Computed values

manganese hafnium sulfide Mn2HfS4 [#91] / r²SCAN with spin–orbit coupling / orbital moment per Hf atom (M ∥ c): -0.003 Bohr magnetons / m_L(Hf) with spins along the a direction: -0.003 Bohr magnetons
thallium silver sulfide TlAgS [#62] / r²SCAN with spin–orbit coupling (remark: The undoped crystal's own electrons and holes change the coefficient by 10 μV/K or more up to 10¹⁸ per cm³ at 600 K and up to 10¹⁹ at 900 K, and the second set's often at heavier doping and lower temperature too. Those values, of which some even have their sign reversed, hang on the gap, and on giving electrons and holes the same relaxation time. r2SCAN usually makes a gap too narrow. HSE06 gives these bands a gap of 0.98 eV) / thermopower S (undoped, a direction, 300 K): -692 μV K⁻¹ / thermopower S (undoped, a direction, 600 K): -463 μV K⁻¹ / thermopower S (undoped, a direction, 900 K): -393 μV K⁻¹ / intrinsic S_bb(300 K): -439 μV K⁻¹ / intrinsic S_bb(600 K): -185 μV K⁻¹ / intrinsic S_bb(900 K): -94 μV K⁻¹
Zr4CuSnC2 [P-6m2] / DFT-r2SCAN / N(E_F): 0.77 per eV per atom
tetragonal Cu2CdSnS4(103)/monoclinic ScAl3N4(010) [wurtzite (11-20)] stack / r²SCAN+rVV10 / interface separation energy: 0.959 J/m² / shortest distance across the interface: 1.78 Å / interfacial dipole energy: 1.31 eV
rubidium potassium scandium chloride RbK2ScCl6 [#148], +1.5% uniaxial strain along [11-20] / DFT-PBEsol / E_strained − E_unstrained: 0.400 meV/atom / σ_uniaxial (tensile > 0): 0.277 GPa
hcp Zr / PBEsol, at 300 K with vibrations, on the crystal relaxed again in that / cell volume per atom: 22.6 A^3/atom [measured: volume 23.28 Å³/atom (diffraction)]
K2(H6TeO6)(SeO4) [C2/c] / DFT-r2SCAN / hole effective mass m_h* at 7° from the (100) normal: 14 m0 / m_h* (7° from c): 21 m0 / b-axis hole mass m_h,b: 32 m0
Na2SrAl4Si4O16 [Iba2] / DFT-r2SCAN / main component V_zz of the EFG tensor at Na: 1.11 ×10²¹ V/m² / asymmetry parameter of the electric field gradient at Na: 0.65 / magnitude of the Na quadrupole coupling constant: 2.79 MHz / highest Na NQR frequency: 1.49 MHz / main component V_zz of the EFG tensor at Sr: 4.92 ×10²¹ V/m² / asymmetry parameter of the electric field gradient at Sr: 0.12